{"formula": "PrOs2", "sg": "Fd-3m", "xc": "r2SCAN", "interband ε2 (3 eV)": 13, "interband ε2 (5 eV)": 9.0}
{"formula": "rhombohedral ordered Mo1.5W1.5Si", "sg": "R-3, rhombohedral", "case": "periodic 2/2 multilayer", "xc": "vdW-DF3-opt1", "density of states within about 0.4 eV of the Fermi level [states/eV per atom]": 0.461}
{"formula": "monoclinic Cu2Ga2STe3", "sg": "C2, monoclinic", "case": "H interstitial defect", "xc": "the study of a defect in HSE06 (with r2SCAN+rVV10's lattice and size correction)", "defect's acceptor level by HSE06, above the valence-band top [eV]": 0.68, "defect's deepest level by HSE06, from the nearer band edge [eV]": 0.68, "interstitial hydrogen's donor level below the conduction-band bottom, by HSE06 [eV]": 0.88, "formation energy of interstitial H⁺ at the valence-band top, from H2 gas, by HSE06 [eV]": 1.45}
{"formula": "vertical SnS2/phosphorene heterostructure of monolayers", "xc": "r2SCAN+rVV10 with HSE06 band edges", "remark": "unreliable, as it has next to no gap; this method failed a lab check: barrier for holes", "hole barrier from the lower sheet into the upper [eV]": 1.836}
{"formula": "TiRh2Cu", "sg": "P4/mmm", "xc": "r2SCAN", "absorption of a small sphere in water (400 to 700 nm) [μm²/μm³]": 7.0, "absorption of a small sphere in water (700 to 1350 nm) [μm²/μm³]": 3.1}
{"formula": "rhombohedral HIOTh", "sg": "R-3m, rhombohedral", "xc": "r2SCAN+D3(BJ)", "lowest optical phonon at the zone centre (negative if imaginary) [cm⁻¹]": 49.01}
{"formula": "trigonal Ba3CaO9Te2", "sg": "P-3m1, trigonal", "xc": "r2SCAN", "elastic constant (C11) [GPa]": 204, "elastic constant (C12) [GPa]": 72.7, "elastic constant (C13) [GPa]": 74.1, "elastic constant (C33) [GPa]": 193, "elastic constant (C44) [GPa]": 73.9, "elastic constant (C14) [GPa]": -8.9}
{"formula": "KTbS2", "sg": "R-3m", "case": "Tb vacancy", "xc": "r2SCAN+rVV10 with HSE06 band edges", "remark": "further charges may be stable; 4f levels left out", "transition level above valence band (+3/+1) [eV]": 0.41, "transition level below conduction band (+3/+1) [eV]": 2.79, "transition level above valence band (+1/-2) [eV]": 1.15, "transition level below conduction band (+1/-2) [eV]": 2.04, "transition level above valence band (-2/-3) [eV]": 1.62, "transition level below conduction band (-2/-3) [eV]": 1.58}
{"formula": "emplectite BiCuS2 (102) surface", "case": "S termination above 2 Cu, from the bulk band edges", "xc": "r2SCAN+rVV10", "surface electron affinity [eV]": 4.26}
{"formula": "monoclinic CuNi3Pt", "sg": "C2/m, monoclinic", "xc": "r2SCAN", "nearest neighbours (Ni–Ni) [Å]": 2.32, "nearest neighbours (Pt–Cu) [Å]": 2.51}
{"formula": "rock-salt InP", "sg": "Fm-3m", "case": "+1% biaxial strain in the (110) plane", "xc": "CHGNet 0.3.0 (machine-learned potential)", "volume [Å³ per atom]": 21.3, "experiment": "unstrained InP (F-43m): volume = 25.03 Å³/atom (diffraction)"}
{"formula": "monoclinic Hf2S6Ti", "sg": "C2/m, monoclinic", "case": "Hf self-interstitial", "xc": "DD-RSH-CAM", "remark": "further charges may be stable", "transition level above valence band (+1/0) [eV]": 1.52, "transition level below conduction band (+1/0) [eV]": 0.00}